First-principles data

| compound | space group | case | lab value | functional | remark | result |
|---|---|---|---|---|---|---|
| CaEu4Br4F6 | I4mm | - | - | r2SCAN meta-GGA | - | density 5.95 g/cm3; decomposition energy ΔE_d (compound minus competing phases) 36 meV atom⁻¹; cohesive energy (E_coh) 4.87 eV per atom |
| RbLaO₂ | R-3m, no. 166 | - | a = 3.739, c = 19.64 Å (diffraction) | DFT (PBEsol) | - | cell parameter a 3.711 Å; c-axis length 19.41 Å; density 5.518 g/cm3; mean nearest-neighbour distance 2.576 Å; minimum distance from O to its nearest neighbors 2.445 Å; longest O–neighbour distance in the first coordination sphere 2.445 Å |
| gallium tantalate | Cmmm, no. 65 | - | - | DFT (PBEsol) | - | calculated smallest direct band-gap energy E_g,dir 2.01 eV |
| ScRhP | P-62m, no. 189 | - | - | r²SCAN, for its lowest face | - | surface energy γ 1.41 J m-2; work function 3.94 eV |
| Li₅NBr₂ | Immm, no. 71 | - | - | r2SCAN meta-GGA | - | ε_s 7.7 |
| NaPb₃ | Pm-3m, no. 221 | - | - | r2SCAN meta-GGA | - | density 9.13 g/cm3; decomposition energy ΔE_d (compound minus competing phases) -20 meV atom⁻¹; cohesive energy (E_coh) 2.54 eV per atom; electronic DOS g(E_F) 0.63 per eV per atom |
| boron arsenide | P6₃/mmc, no. 194 | 2D sheet, 3-layer | - | DFT-LDA | doubtful: the reference from which the result counts may be unsound | cleavage energy E_cl 0.15 J m-2 |
| MgCdZnO₃ | P3m1, no. 156 | In(Zn) defect, 1/4 substitution | - | DFT (PBEsol) | - | cell parameter a 3.128 Å; c-axis length 7.854 Å; avg. dopant–NN distance (6 neighbors) 2.198 Å; change in cell volume per atom 3.844 % |